Computed values

Task: estimate the GGA-PBEsol result for trigonal AlGaInP3 (No. 156) (+0.8% uniaxial strain along [0001]).
Answer: volume 22.0 Å³/atom

Task: estimate the r2SCAN, from the optical spectrum result for cubic PdMgCa3 (No. 221).
Answer: plasma energy of the free electrons 4.15 eV

Q: What does GGA-PBE give for rock-salt ZrC (No. 225)?
A: The density of states within about 0.4 eV of the Fermi level is 0.152 states/eV per atom.

Task: estimate the r²SCAN result for cubic K2SiF6 (remark: without LO-TO splitting).
Answer: highest zone-center phonon 732 cm-1
Experiment gives it a highest zone-centre phonon of 722 cm⁻¹ (cubic, powder, infrared and INS).

Task: estimate the r²SCAN result for tetragonal Ni2CaSi2 (No. 139).
Answer: theoretical band gap 0.00 eV

Q: What does r²SCAN give for monoclinic Lu2B4O12C2 (No. 5)?
A: The density is 4.34 g/cm³, the energy above competing phases is 107 meV/atom and the cohesive energy is 6.66 eV/atom.

Q: What does r2SCAN+U give for monoclinic Sn2MnLi4O7 (No. 15)?
A: The density is 5.11 g/cm³ and the energy above competing phases is 25 meV/atom.

Q: What does r²SCAN give for trigonal LuLaO3 (No. 156)?
A: The volume is 14.6 Å³/atom.